According to r²SCAN, La2Pt2Ge in Immm has a states at the Fermi level per eV per atom of its element (La 5d) of 0.41, a states at the Fermi level per eV per atom of its element (La 4f) of 0.052, a states at the Fermi level per eV per atom of its element (Pt 5d) of 0.094, a states at the Fermi level per eV per atom of its element (Ge 4s) of 0.020 and a states at the Fermi level per eV per atom of its element (Ge 4p) of 0.18.
According to r²SCAN, Rb₂BeH₄ in Pnma has a field gradient Vzz (Be) of 0.037 ×10²¹ V/m², a field gradient's asymmetry (Be) of 0.57, a quadrupole coupling size (Be) of 0.048 MHz and a highest NQR line (Be) of 0.025 MHz.
At the HSE06 with spin–orbit coupling level, mobile electrons in Pb₂(HF₂)(PF₆)F₂ in P-1 shows a highest power factor over relaxation time (300 K) of 12 ×10¹⁰ W/(m K² s), a highest power factor over relaxation time (600 K) of 17 ×10¹⁰ W/(m K² s) and a highest power factor over relaxation time (900 K) of 20 ×10¹⁰ W/(m K² s).
At the r²SCAN with HSE06 band edges level, Tb on Cu's site in Cu3VSe4 in P-43m (remark: 4f levels left out) shows a transition level above valence band (+2/+1) of 0.38 eV, a transition level below conduction band (+2/+1) of 1.35 eV, a transition level above valence band (+1/0) of 0.89 eV, a transition level below conduction band (+1/0) of 0.84 eV, a transition level above valence band (0/-1) of 1.40 eV and a transition level below conduction band (0/-1) of 0.33 eV.
At the r²SCAN level, NaCa2IO6 in P21/c shows an electronic permittivity of 3.16, an ionic permittivity of 7.09, a refractive index of 1.78, a birefringence of 0.025, a reflectance below the gap of 0.079 and an electronic polarisability of 12.7 Å³ per formula unit.
According to PBEsol, TmMn₂Sn₂ in I4/mmm (remark: doubtful) has a density of states within about 0.2 eV of the Fermi level of 2.606 states/eV per atom.
At the r²SCAN level, V₁₂CuAl₃ in Pmmm shows a states at the Fermi level per eV per atom of its element (V 3d) of 1.29, a states at the Fermi level per eV per atom of its element (Cu 3d) of 0.22 and a states at the Fermi level per eV per atom of its element (Al 3p) of 0.25.
At the rSCAN level, neutral antisite sodium on the magnesium sublattice in NaMgIrH₆ in F-43m (36 atoms per supercell, pure elements as reference) (remark: doubtful: it includes the strain energy of another functional's geometry) shows a formation energy of 2.6 eV.
At the r²SCAN+rVV10 level, Ba2US6 in P42/nmc shows a band centre from the valence band top (filled shells, S 3p) of -3.39 eV.
According to r²SCAN, PdTi₃Se₆ in R-3 has a reflectance (450 nm) of 39 %, a reflectance (550 nm) of 35 %, a reflectance (633 nm) of 43 % and a reflectance (650 nm) of 45 %.
At the HSE06 level, NH₄BAsO₄F in Cc shows a calculated band gap of 6.9 eV.
At the HSE06 with spin–orbit coupling level, orthorhombic Ga2Se3 in Imm2 shows a undoped conductivity over relaxation time (a, 900 K) of 0.00042 ×10¹⁸ per Ω m s, a undoped conductivity over relaxation time (b, 900 K) of 0.00017 ×10¹⁸ per Ω m s and a undoped conductivity over relaxation time (c, 900 K) of 0.00025 ×10¹⁸ per Ω m s.
According to r²SCAN, Sr₂RhPtIn₄ in Amm2 has a field gradient Vzz (Rh) of 6.12 ×10²¹ V/m².
According to r²SCAN+rVV10, Cs₆OBr₃ in R-3c has a nearest neighbours (Cs–O) of 2.86 Å and a nearest neighbours (Cs–Br) of 3.64 Å.
At the r²SCAN level, Ca₂ScVO₆ in P2₁/c shows a mean on site force constant (Ca) of 117 N/m, a mean on site force constant (Sc) of 263 N/m, a mean on site force constant (V) of 342 N/m and a mean on site force constant (O) of 182 N/m.
According to PBEsol, Zn₅NiO₆ in C2/m (applied [100]–[010] shear of +1.5%) has a lowest optical phonon at the zone centre (negative if imaginary) of 133.5 cm⁻¹.
At the r²SCAN+rVV10 level, CaF₂ in Fm-3m shows a shear modulus of 45 GPa and a Young's modulus of 117 GPa. As measured, it has a shear modulus of 42.5 GPa (fluorite) and a Young's modulus of 110 GPa.
At the r²SCAN+rVV10 level, Ba₅In₄Te₄S₇ in Imm2 shows an energy above hull of 1 meV/atom, a cohesive energy of 4.23 eV/atom, a density of 4.94 g/cm³ and a formation energy with spin-orbit coupling of -1.567 eV/atom.
According to HSE06, CeBr₂Cl₂ in P2/c has a calculated least direct gap of 2.20 eV, a calculated band gap with spin-orbit coupling of 2.00 eV and a calculated least direct gap with spin-orbit coupling of 2.00 eV.
At the r²SCAN+rVV10 with HSE06 band edges level, GeSe monolayer/Td-MoTe₂ (remark: this method failed a lab check: a barrier's change between two contacts, against spectra) shows an electron barrier of 1.484 eV and a hole barrier of 0.386 eV.
At the r²SCAN with HSE06 band edges level, antisite potassium on the thallium sublattice in KTlO₂ in R-3m (optimal growth conditions for forming the defect) (remark: further charges may be stable) shows a formation energy with Fermi level in mid gap of 2.93 eV.
According to r²SCAN, Ag3BiF6 in P21/c has a bulk modulus of 46 GPa.
At the PBEsol level, Fe₂Ru₉Au in P4/mmm shows a density of states within about 0.4 eV of the Fermi level of 1.116 states/eV per atom, a spin polarisation near the Fermi level of -4.76 % and a largest spin moment on one atom of 1.116 μB.
According to PBEsol+DMFT, Co₄Pd₃Pt₂ in C2/m has a largest lasting moment of a d shell in the paramagnet of 1.569 μB, a largest instantaneous moment of a d shell of 1.885 μB and a mass enhancement of the quasiparticles of 3.707.